Experimental results

compound & method & unit cell volume [Å³] \\
\hline
PbI2 (2H, P-3m1, Z = 1) & experiment & 126 \\
GdPdIn (Fe2P type, P-62m, Z = 3) & experiment & 197 \\
Cd3P2 (D5_9, P42/nmc, 40 atoms per cell) & experiment & 940 \\
SbH9C3SCl4 (C2/c, Z = 8, 293 K, diffraction) & experiment & 2160 \\